Reported measurements

PrAu2Si2 (ThCr2Si2 type, I4/mmm, 10 atoms per cell, X-ray powder diffraction) | measured | unit cell volume 189 Å³
BaPd2As2 (second tetragonal structure, I4/mmm, I4/mmm, Z = 4, single crystal) | measured | unit cell volume 415 Å³
Mn5Al8 (R3m, hexagonal axes, Z = 6, powder diffraction) | measured | unit cell volume 1100 Å³
LaFeSi (tetragonal layered 111-type, P4/nmm, Z = 2, powder X-ray diffraction) | measured | unit cell volume 121 Å³